First-principles data

PdMn<sub>2</sub>Cs<sub>4</sub>F<sub>12</sub> [I4<sub>1</sub>/amd] by r2SCAN+U shifted to the HSE06 gap => onset of direct absorption at 1 per μm 3.64 eV, calculated onset above band gap 0.07 eV, onset of direct absorption at 10 per μm 4.17 eV, direct absorption at 589 nm 0.00 per μm, efficiency of an ideal solar cell 0.5 μm thick by direct absorption 0.7 %
CuAg<sub>6</sub>Cl<sub>8</sub> [P-1] by r2SCAN+U+rVV10 => energy above hull 49 meV/atom, density 4.79 g/cm³
Al<sub>3</sub>W [I4/mmm] by DFT (r2SCAN) => net magnetic moment 0.00 μB/atom
CoPt3Al4 [R3] by DFT (PBEsol) => formation energy -0.87 eV/atom
BaSiO<sub>3</sub> [P2<sub>1</sub>2<sub>1</sub>2<sub>1</sub>], under biaxial strain of -1.2% in the (001) plane by DFT (r2SCAN) => median energy of the optical transitions 12.02 eV, energy relative to the unstrained cell 2.322 meV/atom, mean in-plane stress, positive in tension -1.702 GPa
NpHg<sub>3</sub>Se<sub>2</sub>Cl<sub>6</sub> [C2/m] by r2SCAN+U => calculated band gap 1.99 eV
Bi<sub>2</sub>Au<sub>4</sub>CaBa [R-3m] by r2SCAN+rVV10 => resistivity times mean free path along worst axis 30.8 ×10⁻¹⁶ Ω m²
Sc<sub>2</sub>O<sub>3</sub> [R-3c] by DFT (r2SCAN) => lattice thermal conductivity along a at 300 K by the Boltzmann equation in r2SCAN 15.54 W/(m K), lattice thermal conductivity along b at 300 K by the Boltzmann equation in r2SCAN 15.54 W/(m K), lattice thermal conductivity along c at 300 K by the Boltzmann equation in r2SCAN 15.53 W/(m K), free path beyond which half of the heat is carried at 300 K by the Boltzmann equation in r2SCAN 50.8 nm, mean lattice thermal conductivity with one isotope of each element at 300 K by the Boltzmann equation in r2SCAN 15.54 W/(m K), share of the heat-carrying phonons' scattering that is by four-phonon collisions at 300 K by the Boltzmann equation in r2SCAN 3.5 %; vs observed: Sc2O3 (Ia-3): thermal conductivity 17 W/(m K) (polycrystal, 300 K); Sc2O3 (cubic, Ia-3): thermal conductivity 18 W/(m K)
Pu<sub>2</sub>NpBa<sub>3</sub>O<sub>9</sub> [P-3m1] by r2SCAN+U => nearest neighbours (Pu–O) 2.21 Å, nearest neighbours (Np–O) 2.22 Å, nearest neighbours (Ba–O) 3.12 Å
IrScSr<sub>3</sub>O<sub>6</sub> [R-3c], T = 300 K by DFT (r2SCAN) => frequency below which heat is carried in 100 nm grains (50%) 88 cm-1, frequency below which heat is carried in 100 nm grains (90%) 267 cm-1
AgCsTe [P-6m2] by DFT (PBEsol) => lowest optical phonon at the zone centre (negative if imaginary) 55.70 cm⁻¹
CsBr3 [Pnma], electrons by r2SCAN + SOC (remark: The electrons are so heavy that they may hop rather than move in bands, which the calculation assumes) => highest power factor over relaxation time (300 K) 5.2 ×10¹⁰ W/(m K² s), highest power factor over relaxation time (600 K) 4.1 ×10¹⁰ W/(m K² s), highest power factor over relaxation time (900 K) 3.1 ×10¹⁰ W/(m K² s)
Mo<sub>2</sub>WNbB<sub>4</sub> [Amm2], (102) facet, terminated by Mo over 2 B and Nb by DFT (r2SCAN) => work function 4.49 eV
RhLaSb [I4<sub>1</sub>md] by r2SCAN+rVV10 => states at the Fermi level 0.50 per eV per atom
Fr2RbEuF6 [Fm-3m] by hybrid DFT (HSE06) => calculated least direct gap 5.30 eV
Al<sub>2</sub>ScSi [I4/mmm] by hybrid DFT (HSE06) => calculated band gap 0.00 eV
VMgO<sub>3</sub> [Cmcm], (101) facet by DFT (r2SCAN) => surface energy 0.88 J/m2
MgZr2Pt4Zn [R3m], R3m order with 25% unlike pairs by HSEsol (remark: doubtful: it includes the strain energy of another functional's geometry) => energy relative to the R-3m order with 100% unlike pairs 55.79 meV/atom
Ni3Ir2Ga3 [Cmmm] by DFT (r2SCAN) => absorption of a small sphere in water (400 to 700 nm) 18 μm²/μm³, absorption of a small sphere in water (700 to 1350 nm) 4.2 μm²/μm³
TaMoVO<sub>6</sub> [P-42<sub>1</sub>m], (100) facet, 7.1 Å slab by DFT (r2SCAN) => surface ionization energy 5.31 eV
Be<sub>2</sub>Cd<sub>2</sub>S<sub>3</sub>Se [R3m] by evGW0@r2SCAN => calculated band gap 2.92 eV
LaTi2Rh2 [I4/mmm] by DFT (r2SCAN) => volume 19.9 Å³/atom
PuCs<sub>2</sub>Cl<sub>4</sub> [I4/mmm] by r2SCAN+rVV10 => site moments (Pu) 5.32 μB
CaO2 [Pna21], electrons by r2SCAN + SOC => Seebeck coefficient at 900 K (doping 1e+18 per cm³) -866 μV/K, Seebeck coefficient at 900 K (doping 1e+19 per cm³) -668 μV/K, Seebeck coefficient at 900 K (doping 1e+20 per cm³) -469 μV/K, Seebeck coefficient at 900 K (doping 1e+21 per cm³) -271 μV/K
AlPtRhHf [I-4m2], Hf-site Sc, 1 of 8 replaced by r2SCAN-L => density of states within about 0.4 eV of the Fermi level 0.345 states/eV per atom
amorphous Si2N2O, Fe on Si's site by hybrid DFT (HSE06) (remark: this method missed its lab check in oxides; a learned potential made the glass; only 3 of 6 sites gave a value) => standard deviation over sites of the vertical level above valence band (charge -1 to 0) 0.05 eV
PdNi<sub>3</sub>V<sub>2</sub> [Pmm2] by DFT (r2SCAN) => elastic constant (C44) 140 GPa, elastic constant (C55) 59.8 GPa, elastic constant (C66) 136 GPa
RuLa<sub>2</sub>PN [P4/nmm] by DFT (r2SCAN) => absorption of a small sphere in water (400 to 700 nm) 17 μm²/μm³, absorption of a small sphere in water (700 to 1350 nm) 7.5 μm²/μm³
PbCdSn4Se6 [P2/m], at 6 GPa by DFT (r2SCAN) => volume 24.6 Å³/atom
MgLaCu2 [P63/mmc], (10-10) surface, 4.0 Å film by DFT (r2SCAN) => mean distance to the nearest neighbour 2.609 Å, distance between the film's outermost nuclei 3.016 Å, shortest distance between two atoms 2.534 Å
BaZrSe3 [I4/mcm] by DFT (r2SCAN) => volume 28.5 Å³/atom
CeLiNaCl<sub>6</sub> [P-31c] by r2SCAN+rVV10 shifted to the HSE06 gap => refractive index at long wavelengths 1.82, electronic permittivity 3.32, refractive index at 589 nm 1.90, birefringence at long wavelengths 0.035, birefringence at 589 nm 0.043, Abbe number 12